Computed values

| crystal | space group | case | experiment | functional | remark | result |
|---|---|---|---|---|---|---|
| LiMgPb2 | P4/mmm | - | - | r2SCAN | - | principal component of the electric field gradient at the lithium site 0.00 ×10²¹ V/m²; principal component of the electric field gradient at the magnesium site -0.04 ×10²¹ V/m²; magnesium electric field gradient (EFG) asymmetry parameter 0.51; magnitude of CQ(Mg) 0.205 MHz; highest-frequency Mg NQR line 0.059 MHz; principal component of the electric field gradient at the lead site -1.89 ×10²¹ V/m² |
| Ba8Y4CuMo3O24 | I4/mmm | - | - | r2SCAN+U+rVV10 | - | density ρ 6.15 g/cc; formation energy with respect to competing phases 23 meV per atom |
| wurtzite zinc sulphide | - | +1.5% shear strain between [0001] and [1-100] | unstrained ZnS (2H, P63mc): band gap 3.91 eV (2 K, gap at Gamma) | DD-RSH-CAM | - | calculated lowest direct band-gap energy E_dir 4.133 eV |
| KSe3 | C2 | - | - | PBEsol | - | formation energy from the elements -0.44 eV/atom |
| Sc4Au3Zn | R-3m | - | - | r2SCAN | - | single-crystal elastic constant C11 172 GPa; single-crystal elastic constant C12 81.1 GPa; single-crystal elastic constant C13 68.7 GPa; single-crystal elastic constant C33 171 GPa; single-crystal elastic constant C44 38.2 GPa; single-crystal elastic constant C14 -13.8 GPa |
| FeCo | P4mm | - | - | r2SCAN | - | number of electrons in occupied 3d states per Fe atom 6.7; iron 3d band centre (filled states only, Fermi level at zero) -3.27 eV; number of electrons in occupied 3d states per Co atom 7.8; cobalt 3d band centre (filled states only, Fermi level at zero) -2.98 eV |
| Cs3In2F9 | P-3m1 | - | - | r2SCAN shifted to the HSE06 gap | - | long-wavelength index of refraction 1.50; optical permittivity ε_opt 2.25; optical constant n at 589 nm 1.51; long-wavelength refractive-index anisotropy 0.002; optical anisotropy Δn (589 nm) 0.003; Abbe coefficient 75 |
| SrMgZn2Ge2 | P-3m1 | - | - | r2SCAN | - | principal component of the electric field gradient at the strontium site -0.05 ×10²¹ V/m²; strontium electric field gradient (EFG) asymmetry parameter 0.00; magnitude of CQ(Sr) 0.340 MHz; highest-frequency Sr NQR line 0.057 MHz; principal component of the electric field gradient at the magnesium site 0.08 ×10²¹ V/m²; magnesium electric field gradient (EFG) asymmetry parameter 0.00 |
| YZn (110)/Li3NbO4 (110) | - | - | - | r2SCAN+rVV10 | - | minimum distance across the interface d_min 2.14 angstrom; interface dipole 1.18 eV |
| SrAg9Sn2 | R-3m | Sn-119 Mossbauer data | - | r2SCAN | - | δIS (Sn, rel. to CaSnO3 or SnO2) 2.63 mm/s; electric quadrupole splitting at the tin nucleus 0.54 mm/s; principal component of the electric field gradient at the tin site -6.55 ×10²¹ V/m²; tin electric field gradient (EFG) asymmetry parameter 0.00 |
| BaIn2O4 | R-3m | - | BaIn2O4 (P21/c): volume 14.68 Å³/atom (diffraction) | r2SCAN+D3(BJ) | - | volume 17.1 Å³ per atom |
| YZr2N3 | I4/mmm | - | - | AM05 | doubtful: it includes the strain energy of another functional's geometry | formation energy from the elements -2.04 eV/atom |
| Li2P2Se6 | C2/m | - | - | r2SCAN | - | volume 24.2 Å³ per atom |
| Y2Cu2O5 | Pnma | - | - | r2SCAN+U | - | density ρ 5.16 g/cc; formation energy with respect to competing phases 49 meV per atom |
| Sc4AlN3 | P63/mmc | (0001) surface | - | r2SCAN | - | γ_surf 1.89 J m⁻² |
| RbKAgNbO4 | I-4 | - | - | PBEsol | doubtful: the cell and its end members may not have kept one structure | alloy formation enthalpy from the I-4 parent compounds K2AgNbO4 and Rb2AgNbO4 12.78 meV per atom |
| YTi0.875V0.125O3 | Pnma | random alloy | - | r2SCAN+U | - | avg. NN spacing (Ti–O) 2.04 angstrom; avg. NN spacing (V–O) 2.07 angstrom |
| Rb2BaCdBi2 | Pmc21 | - | - | r2SCAN+rVV10 | - | volume 38.8 Å³ per atom |
| GeVTe4 | Cmc21 | - | - | HSE06 | - | calculated lowest direct bandgap 0.70 eV; bandgap calculated with spin–orbit coupling (SOC) 0.60 eV |
| ZrTiSe4Br4 | C2 | - | - | MACE-MPA-0+D3(BJ) (machine-learned potential) | without LO-TO splitting | highest optical phonon frequency at Γ 293 cm^-1 |
| Sc4Ir7Ge6 | Im-3m | - | - | r2SCAN | - | reflectivity for light of wavelength 450 nm 50 %; reflectivity for light of wavelength 550 nm 53 %; reflectivity for light of wavelength 633 nm 48 %; reflectivity for light of wavelength 650 nm 47 % |
| Ti2Co3Ir3 | R-3m | 2 + 2 superlattice | - | PBEsol | - | formation energy from the elements -0.46 eV/atom |
| M'-type yttrium tantalate | - | point defect Y_i | - | r2SCAN with HSE06 band edges | - | zero-phonon line for hole capture in charge state +2 3.61 eV; Franck-Condon shift dFC for capture of a hole by a center of charge +2 0.64 eV; average phonon energy ⟨ħω⟩ for hole trapping at a defect of charge +2 64 meV; crossing-point barrier for nonradiative multiphonon hole capture by the center in charge state +2 3.42 eV; emission peak energy for radiative hole capture in charge state +2 2.97 eV; emission FWHM at 300 K for hole capture in charge state +2 0.52 eV |
| aluminum tetraoxycarbide | Cmc21 | - | - | r2SCAN | - | root-mean-square displacement of aluminum atoms along a at 298 K 0.060 angstrom; u_rms(Al) along b at 298 K 0.067 angstrom; square root of the c-axis mean-square displacement (MSD) of Al at 298 K 0.064 angstrom; root-mean-square displacement of carbon atoms along a at 298 K 0.063 angstrom; u_rms(C) along b at 298 K 0.071 angstrom; square root of the c-axis mean-square displacement (MSD) of C at 298 K 0.064 angstrom |